Computed values

YZr2Fe9 (R-3m) was studied in r²SCAN, where its logarithmic volume derivative of the magnetic moment equals 0.84 and its incompressibility K equals 138 GPa.
Within r²SCAN+rVV10, BaCa2Te3(10-11) surface (P-3m1) (a half-occupied layer of Te termination above Ca, Te and Ba) is found to have a surface energy of 0.60 J/m².
LiNb3O8 (P21/c) was studied in r²SCANh, where its lattice parameter a equals 7.468 Å, its unit-cell edge length b equals 5.012 Å, its c-axis lattice parameter equals 15.288 Å and its beta equals 107.32 degrees. Measurements on it find a = 7.456 Å (powder X-ray diffraction, on the paper's own axes).
Within r²SCAN, BiSbO4 (I4_1/a) is found to have an average electron effective mass of 0.72 m0.
Hf4Fe2In5 (P2/m) was studied in r²SCAN + SOC, where its net spin magnetization equals 0.09 T.
Within r²SCAN+rVV10, KMgScTe3 (P2_1/m) is found to have an energy above the convex hull of 39 meV/atom, an E_coh of 3.70 eV atom⁻¹, a calculated density of 4.12 g/cc and an energy of formation including the spin-orbit interaction of -1.285 eV atom⁻¹.
Within r²SCAN, CaLaAlO4 (I4mm) is found to have a peak electromechanical coupling k² of the shear thickness mode of 10.0 %, a highest transverse thin-film piezoelectric coefficient e31,f of 1.79 C m⁻² and a (e31,f²/ε)_max of 16.9 GPa.
Within r²SCAN, SrRhO3(210) surface (Pnma) is found to have a surface energy of 1.29 J/m².
CoAl3O6 (R3) (at T = 600 K) was studied in r²SCAN+U, where its lattice thermal conductivity κL in the a direction equals 14 W m-1 K-1, its b-axis lattice thermal conductivity equals 14 W m-1 K-1 and its lattice part of the thermal conductivity along c equals 15 W m-1 K-1.
Within revPBE, CsOH (Cmc2_1) is found to have a mean atomic volume of 30.3 A^3/atom.
Within r²SCAN+U, Bi2NiCoO6 (P2_1/c) is found to have a mean atomic volume of 11.3 A^3/atom.
Within HSEsol, a Zn-for-Mg substitution in MgMnSn (P4/nmm) (1 of 8 replaced) is found to have an electronic density of states near the Fermi level (within about 0.4 eV) of 0.277 states/eV per atom, a spin polarization ratio near the Fermi energy of -17.75 %, a net μ_spin per cell of 33.2 μB and a maximum local spin moment of 4.326 μB.